## zinc-blende ZnS (space group F-43m, cubic)
DFT-LDA results
orientation-averaged linear thermal expansion coefficient α_L(300 K): 5.671 ppm/°C
heat-capacity-weighted average of the mode Grüneisen parameters at 300 K: 0.748
heat capacity at constant pressure (300 K): 44.76 J/(mol K)
entropy at 298.15 K: 57.10 J/(mol K)
observed: linear thermal expansion coefficient = 6.7 10⁻⁶/K (sphalerite, 313 K), Grüneisen parameter = -0.14 (zincblende, low-temperature limit, from thermal expansion), heat capacity = 46 J/(mol K) (298.15 K, evaluated table of thermochemical data), standard entropy = 57.7 J/(mol K) (sphalerite, 298.15 K)

## zinc-blende cadmium(II) sulfide (CdS) (space group F-43m, cubic)
PET-OMAD-S (machine-learned potential) results
orientation-averaged linear thermal expansion coefficient α_L(300 K): 3.528 ppm/°C
heat-capacity-weighted average of the mode Grüneisen parameters at 300 K: 0.410
heat capacity at constant pressure (300 K): 46.42 J/(mol K)
entropy at 298.15 K: 72.90 J/(mol K)
observed: CdS (P63mc): Grüneisen parameter = 0.61 (298 K), heat capacity = 48.7 J/(mol K) (298 K), standard entropy = 17 cal/(mol K) (298.16 K); CdS (phase not stated): linear thermal expansion coefficient = 4.2 10⁻⁶/K (polycrystal, 300 K, pressed)

## fluorite-type strontium chloride (SrCl2) (space group Fm-3m, cubic)
DFT-LDA results
orientation-averaged linear thermal expansion coefficient α_L(300 K): 19.55 ppm/°C
heat-capacity-weighted average of the mode Grüneisen parameters at 300 K: 1.716
heat capacity at constant pressure (300 K): 73.77 J/(mol K)
entropy at 298.15 K: 108.96 J/(mol K)
observed: linear thermal expansion coefficient = 20.8 10⁻⁶/K (273 K, constant term of fitted polynomial, slightly extrapolated to 0 °C, X-ray diffraction), heat capacity = 79.19 J/(mol K) (298 K), standard entropy = 27.45 cal/(mol K) (CaF2 type, 298 K)

## B2 IrY
GGA-PBEsol results
orientation-averaged linear thermal expansion coefficient α_L(300 K): 8.176 ppm/°C
heat-capacity-weighted average of the mode Grüneisen parameters at 300 K: 1.697
heat capacity at constant pressure (300 K): 49.28 J/(mol K)
entropy at 298.15 K: 79.18 J/(mol K)

## cubic Cu3Rh intermetallic (space group Pm-3m, cubic)
PET-OMAD-S (machine-learned potential) results
orientation-averaged linear thermal expansion coefficient α_L(300 K): 14.13 ppm/°C
heat-capacity-weighted average of the mode Grüneisen parameters at 300 K: 2.333
heat capacity at constant pressure (300 K): 96.92 J/(mol K)
entropy at 298.15 K: 129.92 J/(mol K)

## Cd3HgSe4 (space group P-43m)
GGA-PBEsol results
orientation-averaged linear thermal expansion coefficient α_L(300 K): 3.455 ppm/°C
heat-capacity-weighted average of the mode Grüneisen parameters at 300 K: 0.383
heat capacity at constant pressure (300 K): 193.20 J/(mol K)
entropy at 298.15 K: 358.96 J/(mol K)

## cubic ordered Ba0.75Sr0.25 (space group Fm-3m, cubic)
GGA-PBEsol results
orientation-averaged linear thermal expansion coefficient α_L(300 K): 19.95 ppm/°C
heat-capacity-weighted average of the mode Grüneisen parameters at 300 K: 0.789
heat capacity at constant pressure (300 K): 26.14 J/(mol K)
entropy at 298.15 K: 60.84 J/(mol K)

## cubic ordered HgTe0.25S0.75 (space group P-43m, cubic)
GGA-PBEsol results
orientation-averaged linear thermal expansion coefficient α_L(300 K): 3.151 ppm/°C
heat-capacity-weighted average of the mode Grüneisen parameters at 300 K: 0.358
heat capacity at constant pressure (300 K): 47.68 J/(mol K)
entropy at 298.15 K: 93.58 J/(mol K)

## cubic ordered NaI0.75Br0.25 (space group Pm-3m, cubic)
PET-OMAD-S (machine-learned potential) results
orientation-averaged linear thermal expansion coefficient α_L(300 K): 51.10 ppm/°C
heat-capacity-weighted average of the mode Grüneisen parameters at 300 K: 2.017
heat capacity at constant pressure (300 K): 53.48 J/(mol K)
entropy at 298.15 K: 98.16 J/(mol K)

## alpha-tantalum metal (Ta), P = 8 GPa
PET-OMAD-S (machine-learned potential) results
orientation-averaged linear thermal expansion coefficient α_L(300 K): 7.139 ppm/°C
heat-capacity-weighted average of the mode Grüneisen parameters at 300 K: 1.851
heat capacity at constant pressure (300 K): 24.51 J/(mol K)
entropy at 298.15 K: 41.25 J/(mol K)
observed: Ta (Im-3m) at ambient pressure: Grüneisen parameter = 1.68, heat capacity = 25 J/(mol K) (293 K, listed as c_v), standard entropy = 9.9 cal/(mol K) (298 K); Ta (bcc, Im-3m) at ambient pressure: linear thermal expansion coefficient = 6.48 10⁻⁶/K (293 K)

## dolomite-type C2CdMgO6 (space group R-3, rhombohedral)
PET-OMAD-S (machine-learned potential) results
orientation-averaged linear thermal expansion coefficient α_L(300 K): 9.584 ppm/°C
heat-capacity-weighted average of the mode Grüneisen parameters at 300 K: 1.137
heat capacity at constant pressure (300 K): 159.0 J/(mol K)
entropy at 298.15 K: 164.5 J/(mol K)

## rhombohedral ScRh intermetallic (space group R-3m, rhombohedral)
GGA-PBEsol results
orientation-averaged linear thermal expansion coefficient α_L(300 K): 8.701 ppm/°C
heat-capacity-weighted average of the mode Grüneisen parameters at 300 K: 1.690
heat capacity at constant pressure (300 K): 47.26 J/(mol K)
entropy at 298.15 K: 62.06 J/(mol K)

## cubic ordered Cs0.25Rb0.75Br (space group Pm-3m, cubic)
PET-OMAD-S (machine-learned potential) results
orientation-averaged linear thermal expansion coefficient α_L(300 K): 40.52 ppm/°C
heat-capacity-weighted average of the mode Grüneisen parameters at 300 K: 1.690
heat capacity at constant pressure (300 K): 52.50 J/(mol K)
entropy at 298.15 K: 112.12 J/(mol K)

## rock-salt potassium bromide (KBr)
GGA-PBEsol results
orientation-averaged linear thermal expansion coefficient α_L(300 K): 40.05 ppm/°C
heat-capacity-weighted average of the mode Grüneisen parameters at 300 K: 1.613
heat capacity at constant pressure (300 K): 51.90 J/(mol K)
entropy at 298.15 K: 96.36 J/(mol K)
observed: linear thermal expansion coefficient = 41 10⁻⁶/K (cubic, single crystal), Grüneisen parameter = 1.46 (NaCl structure, thermodynamic), heat capacity = 52.3 J/(mol K) (298 K), standard entropy = 22.96 cal/(mol K) (298 K)

## GaN (gallium(III) nitride)
GGA-PBEsol results
orientation-averaged linear thermal expansion coefficient α_L(300 K): 3.734 ppm/°C
heat-capacity-weighted average of the mode Grüneisen parameters at 300 K: 0.813
heat capacity at constant pressure (300 K): 35.64 J/(mol K)
entropy at 298.15 K: 33.00 J/(mol K)
observed: linear thermal expansion coefficient = 5.6 10⁻⁶/K, heat capacity = 36 J/(mol K), standard entropy = 36.5 J/(mol K) (powder, 298 K, heat-capacity calorimetry)

## CaO (calcia), P = 8 GPa
DFT-LDA results
orientation-averaged linear thermal expansion coefficient α_L(300 K): 7.693 ppm/°C
heat-capacity-weighted average of the mode Grüneisen parameters at 300 K: 1.401
heat capacity at constant pressure (300 K): 40.74 J/(mol K)
entropy at 298.15 K: 35.06 J/(mol K)
observed: CaO (Fm-3m) at ambient pressure: Grüneisen parameter = 1.31; CaO (lime, Fm-3m) at ambient pressure: heat capacity = 42.8 J/(mol K) (298 K), standard entropy = 38.1 J/(mol K) (298.15 K); CaO (rock salt, Fm-3m) at ambient pressure: linear thermal expansion coefficient = 13.8 10⁻⁶/K

## rock-salt ZrC (space group Fm-3m)
GGA-PBEsol results
orientation-averaged linear thermal expansion coefficient α_L(300 K): 5.392 ppm/°C
heat-capacity-weighted average of the mode Grüneisen parameters at 300 K: 1.561
heat capacity at constant pressure (300 K): 37.94 J/(mol K)
entropy at 298.15 K: 33.04 J/(mol K)
observed: linear thermal expansion coefficient = 6.7 10⁻⁶/K (face-centred cubic, 293 to 873 K), heat capacity = 37.8 J/(mol K) (B1), standard entropy = 33.3 J/(mol K) (298 K)

## cubic ordered BeSe0.25S0.75 (space group P-43m, cubic)
PET-OMAD-S (machine-learned potential) results
orientation-averaged linear thermal expansion coefficient α_L(300 K): 6.203 ppm/°C
heat-capacity-weighted average of the mode Grüneisen parameters at 300 K: 0.784
heat capacity at constant pressure (300 K): 37.36 J/(mol K)
entropy at 298.15 K: 34.02 J/(mol K)

## LiF (space group Fm-3m)
GGA-PBE results
orientation-averaged linear thermal expansion coefficient α_L(300 K): 36.18 ppm/°C
heat-capacity-weighted average of the mode Grüneisen parameters at 300 K: 1.797
heat capacity at constant pressure (300 K): 43.72 J/(mol K)
entropy at 298.15 K: 37.88 J/(mol K)
observed: linear thermal expansion coefficient = 37 10⁻⁶/K (273 to 373 K), Grüneisen parameter = 1.66, heat capacity = 41.8 J/(mol K) (300 K), standard entropy = 35.88 J/(mol K) (298 K)

## rhombohedral tantalum niobium boride (Ta2NbB6) (space group R-3m, rhombohedral)
PET-OMAD-S (machine-learned potential) results
orientation-averaged linear thermal expansion coefficient α_L(300 K): 7.979 ppm/°C
heat-capacity-weighted average of the mode Grüneisen parameters at 300 K: 2.054
heat capacity at constant pressure (300 K): 152.46 J/(mol K)
entropy at 298.15 K: 137.34 J/(mol K)

## quartz (silicon dioxide) (SiO2) (space group P3121, trigonal)
GGA-PBEsol results
remark: doubtful: the k-mesh, or the interpolation on it, may be too coarse
orientation-averaged linear thermal expansion coefficient α_L(300 K): 14.20 ppm/°C
α_⊥c(300 K): 15.58 ppm/°C
c-axis coefficient of thermal expansion (CTE) at 300 K: 11.43 ppm/°C
heat-capacity-weighted average of the mode Grüneisen parameters at 300 K: 0.673
heat capacity at constant pressure (300 K): 45.60 J/(mol K)
entropy at 298.15 K: 44.25 J/(mol K)
observed: linear thermal expansion coefficient = 13.2 10⁻⁶/K (quartz, 293 to 573 K, mean linear), linear thermal expansion coefficient = 12.2 10⁻⁶/K (in the basal plane, 293 K), linear thermal expansion coefficient = 14 10⁻⁶/K (low quartz, along c, 273 to 833 K), Grüneisen parameter = 0.7 (α, high-temperature limit, thermal expansion data), heat capacity = 44.7 J/(mol K) (low quartz, 298 K), standard entropy = 41.84 J/(mol K) (alpha, 298 K)

## W (space group Im-3m)
PET-OMAD-S (machine-learned potential) results
orientation-averaged linear thermal expansion coefficient α_L(300 K): 5.195 ppm/°C
heat-capacity-weighted average of the mode Grüneisen parameters at 300 K: 1.825
heat capacity at constant pressure (300 K): 24.00 J/(mol K)
entropy at 298.15 K: 33.84 J/(mol K)
observed: linear thermal expansion coefficient = 4.5 10⁻⁶/K (fiber), Grüneisen parameter = 1.62 (bcc, 298 K, from expansion, compressibility and heat capacity), heat capacity = 25.4 J/(mol K) (bcc, 293 K), standard entropy = 7.806 cal/(mol K) (298.15 K, low-temperature calorimetry)

## Ti3NbH8 (space group Pm-3m)
PET-OMAD-S (machine-learned potential) results
orientation-averaged linear thermal expansion coefficient α_L(300 K): 3.180 ppm/°C
heat-capacity-weighted average of the mode Grüneisen parameters at 300 K: 0.625
heat capacity at constant pressure (300 K): 112.68 J/(mol K)
entropy at 298.15 K: 124.3 J/(mol K)

## Ni3PtAl4 (space group Im-3m)
PET-OMAD-S (machine-learned potential) results
orientation-averaged linear thermal expansion coefficient α_L(300 K): 13.51 ppm/°C
heat-capacity-weighted average of the mode Grüneisen parameters at 300 K: 2.223
heat capacity at constant pressure (300 K): 185.92 J/(mol K)
entropy at 298.15 K: 234.56 J/(mol K)

## rock-salt scandium phosphide (ScP) (space group Fm-3m, cubic)
PET-OMAD-S (machine-learned potential) results
orientation-averaged linear thermal expansion coefficient α_L(300 K): 11.44 ppm/°C
heat-capacity-weighted average of the mode Grüneisen parameters at 300 K: 1.674
heat capacity at constant pressure (300 K): 44.86 J/(mol K)
entropy at 298.15 K: 46.98 J/(mol K)

## orthorhombic AlB2P3 (space group Imm2, orthorhombic)
GGA-PBE results
orientation-averaged linear thermal expansion coefficient α_L(300 K): 3.552 ppm/°C
heat-capacity-weighted average of the mode Grüneisen parameters at 300 K: 0.658
heat capacity at constant pressure (300 K): 105.12 J/(mol K)
entropy at 298.15 K: 85.26 J/(mol K)

## Hf2MgB6 (space group R-3m)
GGA-PBEsol results
orientation-averaged linear thermal expansion coefficient α_L(300 K): 5.455 ppm/°C
heat-capacity-weighted average of the mode Grüneisen parameters at 300 K: 1.316
heat capacity at constant pressure (300 K): 147.60 J/(mol K)
entropy at 298.15 K: 121.14 J/(mol K)

## B2 MgTl (space group Pm-3m, cubic)
PET-OMAD-S (machine-learned potential) results
orientation-averaged linear thermal expansion coefficient α_L(300 K): 28.60 ppm/°C
heat-capacity-weighted average of the mode Grüneisen parameters at 300 K: 1.911
heat capacity at constant pressure (300 K): 51.04 J/(mol K)
entropy at 298.15 K: 95.72 J/(mol K)

## Na2Te (space group Fm-3m)
PET-OMAD-S (machine-learned potential) results
orientation-averaged linear thermal expansion coefficient α_L(300 K): 34.69 ppm/°C
heat-capacity-weighted average of the mode Grüneisen parameters at 300 K: 1.556
heat capacity at constant pressure (300 K): 76.23 J/(mol K)
entropy at 298.15 K: 127.65 J/(mol K)
observed: heat capacity = 77.3 J/(mol K) (C1 type, 298.15 K)

## B4P3N (space group Cm)
PET-OMAD-S (machine-learned potential) results
orientation-averaged linear thermal expansion coefficient α_L(300 K): 3.893 ppm/°C
heat-capacity-weighted average of the mode Grüneisen parameters at 300 K: 0.937
heat capacity at constant pressure (300 K): 115.04 J/(mol K)
entropy at 298.15 K: 78.744 J/(mol K)

## B2 AgY
GGA-PBEsol results
orientation-averaged linear thermal expansion coefficient α_L(300 K): 13.03 ppm/°C
heat-capacity-weighted average of the mode Grüneisen parameters at 300 K: 1.642
heat capacity at constant pressure (300 K): 50.86 J/(mol K)
entropy at 298.15 K: 94.34 J/(mol K)

## cubic calcium lead telluride (CaPb3Te4) (space group Pm-3m, cubic)
GGA-PBEsol results
orientation-averaged linear thermal expansion coefficient α_L(300 K): 17.96 ppm/°C
heat-capacity-weighted average of the mode Grüneisen parameters at 300 K: 1.937
heat capacity at constant pressure (300 K): 202.80 J/(mol K)
entropy at 298.15 K: 411.04 J/(mol K)
Δn (n_e − n_o): 0.000